{"compound": "Ir6Sn5SiB", "space_group": "P-62m, #189", "method": "r²SCAN", "atomic volume [Å^3/atom]": 17.3}
{"compound": "KCaCO3F", "system": "(11-20) film, around 8 angstroms thick, outermost oxygen swapped out for sulfur", "method": "HSE06", "theoretical electronic band gap [eV]": 4.43}
{"compound": "CsSrBi intermetallic", "space_group": "Pnma, #62", "method": "r2SCAN+rVV10", "D_calc [g/cm³]": 5.25, "signed distance to the hull of all other phases (positive above) [meV atom⁻¹]": 6, "cohesive energy [eV per atom]": 2.66}
{"compound": "BaC4O4 (barium squarate)", "space_group": "C2/m, #12", "method": "r²SCAN", "D_calc [g/cm³]": 3.17, "signed distance to the hull of all other phases (positive above) [meV atom⁻¹]": 337, "cohesive energy [eV per atom]": 6.13}
{"compound": "rubidium mercury chloride (RbHgCl2)", "space_group": "Cmmm, #65", "method": "r2SCAN+rVV10", "D_calc [g/cm³]": 4.02, "signed distance to the hull of all other phases (positive above) [meV atom⁻¹]": 195, "cohesive energy [eV per atom]": 2.36}
{"compound": "AuIn2 intermetallic", "space_group": "Fm-3m, #225", "system": "at p = 1 GPa", "observed": "AuIn2 (Fm-3m) at ambient pressure: Debye temperature 187 K", "method": "PBEsol", "C44 [GPa]": 26.25, "ν_H": 0.364, "longitudinal acoustic velocity (polycrystalline average) [km/s]": 3.233, "transverse elastic wave velocity in the polycrystal [km/s]": 1.497, "θ_D^el [K]": 176.9}
{"compound": "lithium strontium copper nitride (LiSr2CuN2)", "space_group": "Pmmm, #47", "system": "temperature: 300", "method": "Boltzmann equation in PET-MAD, on a structure that the potential relaxed and DFT didn't", "average lattice thermal conductivity at 300 K from the Boltzmann transport equation with a machine-learned potential [W/mK]": 12.88, "maximum directional lattice thermal conductivity κ_lat at T = 300 K (BTE with MLIP force constants) [W/mK]": 23.22, "lowest principal lattice thermal conductivity (LTC) at 300 K from a phonon BTE calculation with a machine learning potential (MLP) [W/mK]": 5.74, "κ_ph anisotropy ratio (max/min, 300 K, MLFF + BTE)": 4.04, "isotopically pure mean κ_L at 300 K (MLIP, BTE) [W/mK]": 13.13, "average phonon linewidth-to-frequency ratio at 300 K from the Boltzmann transport equation with a machine-learned interatomic potential [%]": 1.7}
{"compound": "Ga2PN", "space_group": "P3m1", "method": "PBEsol", "remark": "without LO-TO splitting", "ω_max(Γ) [1/cm]": 562}
{"compound": "CrVO4-type aluminum phosphate", "observed": "AlPO4 (P3221): electronic permittivity 2.35 (along c, optical value quoted from Weber's handbook)", "method": "r²SCAN", "high-frequency dielectric constant ε_∞ (r2SCAN)": 2.81}
{"compound": "MgCN2 (magnesium cyanamide)", "space_group": "R-3m, #166", "method": "PBEsol, harmonic", "lowest zone-centre optic phonon wavenumber calculated with PBEsol (negative when imaginary) [1/cm]": 255, "highest Γ-point phonon frequency without LO-TO splitting (PBEsol) [1/cm]": 2116, "lowest phonon frequency at cell-doubling q-points (PBEsol, negative if imaginary) [1/cm]": 31, "largest imaginary phonon frequency from PBEsol (shown as negative, 0 if none) [1/cm]": 0, "maximum phonon frequency (PBEsol) [1/cm]": 2255, "average phonon frequency (PBEsol) [1/cm]": 583}
{"compound": "CaCdZn4 intermetallic", "space_group": "P-6m2, #187", "method": "r²SCAN", "atomic volume [Å^3/atom]": 18.4}
{"compound": "magnesium cadmium arsenide (Mg2CdAs2)", "space_group": "P-3m1, #164", "method": "r²SCAN", "CBM effective mass [mₑ]": 0.20}
{"compound": "AlBN2", "space_group": "P-4m2, #115", "method": "PBEsol", "atomic volume [Å^3/atom]": 8.1}
{"compound": "B19 MoPt", "method": "PBEsol", "θ_D^el [K]": 419.8}
{"compound": "hcp Cd", "space_group": "P63/mmc", "system": "at 3 GPa", "observed": "Cd (P63/mmc) at ambient pressure: volume 21.59 Å³/atom (diffraction)", "method": "WC", "atomic volume [Å^3/atom]": 19.9}
{"compound": "LiB3N3Br", "space_group": "P-6", "method": "HSE06", "theoretical electronic band gap [eV]": 5.19}